Laboratory data

| composition | conventional cell volume [Å³], lab-measured |
|---|---|
| Gd3Si2S8Br (C2/c, 56 atoms per cell, diffraction) | 1239 |
| SiF4 (cubic, I-43m, 10 atoms per cell) | 159.3 |
| LiSn4Ir (I4/mcm, Z = 4, diffraction) | 485.1 |
| BaAu2S2 (I41/amd, 20 atoms per cell, 293 K, diffraction) | 522.1 |